Q: What does r²SCAN give for AgNaRbF6 (C2)?
A: The energy above the hull (EAH) is 30 meV per atom, the atomization energy per atom is 3.06 eV atom⁻¹ and the crystal density is 3.28 g cm⁻³.

Task: estimate the r2SCAN+U result for Th2Ce3O9 (Cm) (remark: One compound that might be among its lowest competing phases, Ce16O27 (from the Materials Project, space group P1, with 86 atoms in its primitive cell), went uncalculated, so the energy above the hull may be too low).
Answer: energy above the hull (EAH) 19 meV per atom

Q: What does r2SCAN+U give for CrBaCsO4 (P2_1/m)?
A: The energy above the hull (EAH) is 44 meV per atom and the crystal density is 4.32 g cm⁻³.

Task: estimate the r2SCAN+rVV10 result for C12H8ClFN4O7 (P-1).
Answer: energy above the hull (EAH) 522 meV per atom, atomization energy per atom 4.85 eV atom⁻¹ and crystal density 1.83 g cm⁻³

Task: estimate the r2SCAN+rVV10 result for La2In3NpTe6 (C2/m).
Answer: energy above the hull (EAH) 89 meV per atom, atomization energy per atom 4.14 eV atom⁻¹, crystal density 6.26 g cm⁻³ and spin-orbit-corrected formation energy per atom -1.083 eV atom⁻¹

Q: What does r2SCAN+U give for CrSc3O6 (R-3)?
A: The energy above the hull (EAH) is 0.0 meV per atom and the crystal density is 4.14 g cm⁻³.

Q: What does r2SCAN+U+rVV10 give for Sr2FeO3Br (P4/nmm)?
A: The energy above the hull (EAH) is 0.0 meV per atom and the crystal density is 5.10 g cm⁻³.

Task: estimate the r²SCAN result for Na4Y3TiS8 (R-3m).
Answer: energy above the hull (EAH) 32 meV per atom, atomization energy per atom 4.79 eV atom⁻¹ and crystal density 3.17 g cm⁻³

Q: What does r2SCAN+rVV10 give for C15H11CuN11 (P-1)?
A: The energy above the hull (EAH) is 294 meV per atom, the atomization energy per atom is 5.09 eV atom⁻¹ and the crystal density is 1.74 g cm⁻³.

Task: estimate the r²SCAN result for MgNa2O2 (P2_1/c).
Answer: energy above the hull (EAH) 29 meV per atom, atomization energy per atom 3.88 eV atom⁻¹ and crystal density 2.59 g cm⁻³

Task: estimate the r2SCAN+rVV10 result for C5H8N10 (P2_1).
Answer: energy above the hull (EAH) 290 meV per atom, atomization energy per atom 4.49 eV atom⁻¹ and crystal density 1.53 g cm⁻³

Q: What does r2SCAN+rVV10 give for SnS2 (I-42d)?
A: The energy above the hull (EAH) is 108 meV per atom, the atomization energy per atom is 3.62 eV atom⁻¹, the crystal density is 3.74 g cm⁻³ and the spin-orbit-corrected formation energy per atom is -0.410 eV atom⁻¹.
As measured, SnS2 (P-3m1) has a cohesive energy of 3.49 eV per atom (heats of formation) and a formation enthalpy of -167 kJ/mol (298 K). As measured, SnS2 (berndtite, P-3m1) has a density of 4.5 g/cm³ (synthetic).